Mn$_{5}$O$_{8}$ [No. 166]
functional: r²SCAN+U
ΔH$_{f}$: -1.88 eV/atom

IrPd8Pt2 [C2/m]
functional: DFT-r2SCAN
ΔH$_{f}$: 0.04 eV/atom

Ba$_{2}$AuAs [No. 225]
functional: DFT-r2SCAN
ΔH$_{f}$: -1.14 eV/atom

AuSnBO$_{4}$ [No. 1]
functional: r²SCAN+rVV10
ΔH$_{f}$: -1.68 eV/atom

SrPdP [No. 109]
functional: DFT-r2SCAN
ΔH$_{f}$: -1.10 eV/atom

La$_{5}$RhIn$_{2}$ [No. 140]
functional: r²SCAN+rVV10
ΔH$_{f}$: -0.54 eV/atom

Ru$_{2}$RhNi$_{2}$Ga$_{5}$ [No. 166]
functional: SevenNet-l3i5 (machine-learned potential)
ΔH$_{f}$: -0.45 eV/atom

Zr2AgZn [P4/mmm]
functional: RPA@r²SCAN
ΔH$_{f}$: -0.13 eV/atom

Na2CdSiO4 [Pc]
functional: DFT-r2SCAN
ΔH$_{f}$: -2.22 eV/atom

Sc$_{2}$N [No. 141]
functional: r²SCAN-L
remark: doubtful: it includes the strain energy of another functional's geometry
ΔH$_{f}$: -1.36 eV/atom

MgHgUI$_{6}$ [No. 149]
functional: r²SCAN+rVV10
ΔH$_{f}$: -0.92 eV/atom

MnP-type iridium monosilicide
functional: revPBE
ΔH$_{f}$: -0.67 eV/atom
experimental value: formation enthalpy = -129 kJ/mol